First-principles data

C6H6O6U (space group Pnnm, #58) | r²SCAN+rVV10 | mean Bader charge (U): 3.11 e | mean Bader charge (H): 0.10 e | mean Bader charge (C): 0.52 e | mean Bader charge (O): -1.14 e
Mn2CoPt (space group P4/mmm) | r²SCAN | sizes of spin moments (with spin-orbit coupling, Mn): 3.58 μB | sizes of spin moments (with spin-orbit coupling, Co): 1.57 μB | sizes of spin moments (with spin-orbit coupling, Pt): 0.40 μB | net spin moment (with spin-orbit coupling): 9.04 μB per formula unit
KNbI5Cl (space group P1) | GGA-PBEsol | density: 4.287 g/cm³ | mean distance to the nearest neighbour: 2.696 Å | lattice constant a: 7.017 Å | lattice constant b: 7.336 Å | lattice constant c: 7.517 Å | mean distance from the K site to its 11 nearest neighbours: 3.775 Å
KFeAlH6 (space group P312) | r²SCAN | energy above hull: 0.0 meV/atom | cohesive energy: 2.79 eV/atom | density: 2.28 g/cm³
Au3Zn4 (space group R-3m, #166) | r²SCAN | states at Fermi level with spin-orbit coupling: 0.27 per eV per atom
PrCd3O5 (space group Cmcm, #63) | r²SCAN (remark: 4f moments left out; the magnetic order is undecided) | largest atomic moment: 0.22 μB | magnetisation: 0.09 T | size of the spin polarisation at Fermi level: 80 % | lead of parallel spins over the best other order: 3 meV per magnetic atom
nevskite (BiSe), uniaxial strain ∥ [1-100]: -1.5% | GFN1-xTB (tight binding) | energy relative to the unstrained cell: 0.967 meV/atom | uniaxial stress, positive in tension: -0.765 GPa
BaPd2Al (space group R-3m) | r²SCAN | elastic constant (C11): 99.3 GPa | elastic constant (C12): 48.5 GPa | elastic constant (C13): 37.5 GPa | elastic constant (C33): 84.3 GPa | elastic constant (C44): 17.2 GPa | elastic constant (C14): 1.1 GPa
cubic Y2O3 (space group Ia-3, #206) | revPBE | elastic constant C33: 201 GPa | elastic constant C44: 67.5 GPa | elastic constant C66: 67.5 GPa [experiment: C44 = 74.6 GPa (single crystal, 295 K, Brillouin spectroscopy)]
Na3CrPu2Se6 (space group C2/m, #12) | HSE | calculated least direct gap: 1.33 eV
Sc5ZrPd6 (space group Immm, #71) | r²SCAN | mean Bader basin volume (Sc): 11.0 Å³ | mean Bader basin volume (Zr): 14.0 Å³ | mean Bader basin volume (Pd): 24.6 Å³
Rb2InSb2 (space group C2/m, #12) | r²SCAN+rVV10 | reflectance (450 nm): 39 % | reflectance (550 nm): 34 % | reflectance (633 nm): 34 % | reflectance (650 nm): 34 %
La4P3Se (space group Cmmm, #65) | r²SCAN+rVV10 | states at the Fermi level per eV per atom of its element (La 5d): 0.37 | states at the Fermi level per eV per atom of its element (La 4f): 0.050 | states at the Fermi level per eV per atom of its element (P 3p): 0.061 | states at the Fermi level per eV per atom of its element (Se 4p): 0.040
MgGaF5 (space group C2221, #20), point defect O_F, Wyckoff position 4a at (0.66, 0, 0), chemical potentials most favourable to the defect | r²SCAN with HSE06 band edges | formation energy with Fermi level in mid gap: 1.81 eV
PtAu3 (space group C2/m, #12), +2.4% isotropic strain within the (001) plane | EAM (force field) | energy relative to the unstrained cell: 5.743 meV/atom | mean in-plane stress, positive in tension: 1.937 GPa
Zr2RuPdSb2 (space group I-42d, #122), absolute temperature 300 K | r²SCAN | frequency below which heat is carried in 100 nm grains (50%): 88 cm-1 | frequency below which heat is carried in 100 nm grains (90%): 155 cm-1